Calculated properties

LaNiGe (space group P6$_3$/mmc, hexagonal) by PBEsol, harmonic, at constant volume -> isochoric heat capacity at T = 298 K from harmonic lattice dynamics (DFT-PBEsol) 72.0 J/(mol K)
Re$_2$Sb$_4$O$_{13}$ (space group P2$_1$/c, monoclinic) by a learned potential, harmonic, on a structure that the potential relaxed and DFT didn't -> MLIP ratio of the top to the bottom of the first phonon gap (1 if gapless) 1.09, MLIP zero-point energy E$_{ZPE}$ 64.5 meV atom⁻¹, harmonic lattice entropy at 298 K from ML force field phonons 498 J/(mol K)
InGaP2 (space group P3m1) by PET-OMAD-S (machine-learned potential) -> third-law entropy at 298.15 K 121.00 J/(mol K)
Cu$_2$As (space group P4/nmm, tetragonal) by PET-OMAD-S (machine-learned potential) -> min. optical phonon freq. at Γ (imag. as negative) 71.52 1/cm, mean coefficient of linear thermal expansion at T = 300 K 18.20 ×10⁻⁶ K⁻¹, mode-averaged Grüneisen parameter at T = 300 K 2.153, C$_p$ at 300 K 74.52 J/(mol K), third-law entropy at 298.15 K 115.68 J/(mol K)
delafossite copper aluminum dioxide (CuAlO2) (space group R-3m, rhombohedral) by PBEsol -> third-law entropy at 298.15 K 64.92 J/(mol K) [measured: standard entropy 16 cal/(mol K) (298 K)]
CsCl-type YCu by PBEsol -> mean coefficient of linear thermal expansion at T = 300 K 12.80 ×10⁻⁶ K⁻¹, mode-averaged Grüneisen parameter at T = 300 K 1.460, C$_p$ at 300 K 50.34 J/(mol K), third-law entropy at 298.15 K 86.04 J/(mol K)
molybdenum dihydride (MoH2) (space group Fm-3m, cubic) by r2SCAN, harmonic -> r2SCAN first phonon gap ω$_{top}$/ω$_{bottom}$ (no gap = 1) 5.22, zero-point energy (r2SCAN) 161.3 meV atom⁻¹, vibrational entropy S$_{vib}$ at 298 K (r2SCAN) 37.2 J/(mol K)
SrMg4Sn3 (space group P4/mmm), element: Sr by a learned potential, harmonic, at constant volume, on a structure that the potential relaxed and DFT didn't -> MLIP harmonic C$_V$(298 K) 189.6 J/(mol K)
In$_2$SbP (space group P-4m2, tetragonal) by PBEsol -> mean coefficient of linear thermal expansion at T = 300 K 5.187 ×10⁻⁶ K⁻¹, mode-averaged Grüneisen parameter at T = 300 K 0.622, C$_p$ at 300 K 94.40 J/(mol K), third-law entropy at 298.15 K 154.64 J/(mol K)
LiBe$_3$GaS$_5$ (space group P1, triclinic) by PBEsol, harmonic -> ratio of upper to lower edge frequency of the lowest phonon band gap (PBEsol, 1 if no gap) 1.13, phonon zero-point energy (ZPE) with the PBEsol functional 63.7 meV atom⁻¹, S$_{vib}$ (298 K, PBEsol) 191 J/(mol K)
SrPdN (space group P4$_2$/mmc, tetragonal) by PET-MAD, harmonic, at constant volume, on a structure that the potential relaxed and DFT didn't -> MLIP harmonic C$_V$(298 K) 64.2 J/(mol K)
PdV$_4$S$_8$ (space group I-4m2, tetragonal), double counting: fixed, kelvin: 600 by PBEsol+DMFT at 600 K with a fixed double counting -> share of the density of states projected onto magnetic ions at the poorer gap edge in dynamical mean-field theory (0 if there is no gap or a wide band sets it) 0.0 %, electronic heat capacity coefficient by DMFT 75 mJ/(mol K²)
SnSi$_3$ (space group P3m1, trigonal) by PET-OMAD-S (machine-learned potential) -> third-law entropy at 298.15 K 106.80 J/(mol K)
Heusler LaCu$_2$In by r2SCAN, harmonic -> r2SCAN first phonon gap ω$_{top}$/ω$_{bottom}$ (no gap = 1) 1.24, zero-point energy (r2SCAN) 17.9 meV atom⁻¹, vibrational entropy S$_{vib}$ at 298 K (r2SCAN) 186.4 J/(mol K)
zinc-blende beryllium selenide (BeSe) (space group F-43m, cubic) by r2SCAN, quasi-harmonic to first order, at constant pressure, with the electrons' part, if any -> r2SCAN-calculated heat capacity Cp at 300 K 40.0 J/(mol K)
hcp rhenium (Re), 2 GPa by PET-OMAD-S (machine-learned potential) -> third-law entropy at 298.15 K 37.41 J/(mol K) [measured: Re (P63/mmc) at ambient pressure: standard entropy 36.9 J/(mol K) (298.15 K, evaluated compilation)]